Simulation summary

r2SCAN+rVV10 gives I4/mmm MoSi2(001) on Fm-3m GeTe(100) (remark: this method failed a lab check: work of separation) a W_sep of 1.41 J/m2.
r2SCAN meta-GGA gives Pd₃CuAgSb [Pmmm, #47] (superlattice period 1 + 1) a formation energy per atom of -0.22 eV per atom.
r2SCAN meta-GGA predicts that Zr₆Rh₂N [P2₁/c, #14] has a Zr-4d N(EF) per eV per Zr atom of 0.78, a Rh-4d N(EF) per eV per Rh atom of 0.33 and a N-2p N(EF) per eV per N atom of 0.050.
r2SCAN meta-GGA gives Co₂NiRh [I4/mmm, #139] an interband imaginary permittivity ε″ at 0.5 eV of 77, an interband imaginary permittivity ε″ at 0.75 eV of 56, an interband imaginary permittivity ε″ at 1 eV of 50, an interband imaginary permittivity ε″ at 1.25 eV of 37, an interband imaginary permittivity ε″ at 1.5 eV of 32 and an interband imaginary permittivity ε″ at 2 eV of 24.
r2SCAN meta-GGA gives Rh₄Cu₅ [I4/mmm, #139] a computed VBM–CBM gap of 0.00 eV.
r2SCAN+rVV10 predicts that Ga(NO₂)(NO₃)₄ [C2, #5] has a computed VBM–CBM gap of 2.20 eV.
When CuCrO2 (delafossite 3R, R-3m) is measured, the formation enthalpy is -670.8 kJ/mol, or -1.738 eV/atom (powder, 298 K, third-law analysis of literature emf data with measured heat capacity). r2SCAN+U gives 2H-cuprous chromite a formation energy per atom of -1.75 eV per atom.
r2SCAN shifted to the HSE06 gap predicts that FrRa2Nb3O10 [P4/mmm] has a direct absorption onset at α = 1 μm⁻¹ of 3.75 eV, a computed excess of the optical onset over the energy gap of 0.88 eV, a direct absorption onset at α = 10 μm⁻¹ of 4.15 eV, an α_direct at λ = 589 nm of 0.00 per μm and a theoretical maximum power conversion efficiency of a 0.5 μm thick solar cell from direct absorption of 0.6 %.
r2SCAN meta-GGA predicts that SrCu₂RhN₃ [Pm, #6] has a density of 5.08 g/cm³, a decomposition energy ΔEd (compound minus competing phases) of 141 meV/atom, an E_coh of 4.34 eV per atom and a total density of states (TDOS) at EF of 0.27 per eV per atom.
evGW0@r2SCAN gives orthorhombic AgCNS (under uniaxial strain of +2% in the [001] direction, other dimensions fixed) a computed direct band gap of 4.032 eV.
r2SCAN meta-GGA predicts that CaPd₂Ge₂ [I4/mmm, #139] has a formation energy per atom of -0.73 eV per atom.
GGA-PBEsol gives LaNi2Ge2 [I4/mmm] a frequency of the lowest Γ-point optical mode (negative values denote imaginary frequencies) of 25.08 cm⁻¹.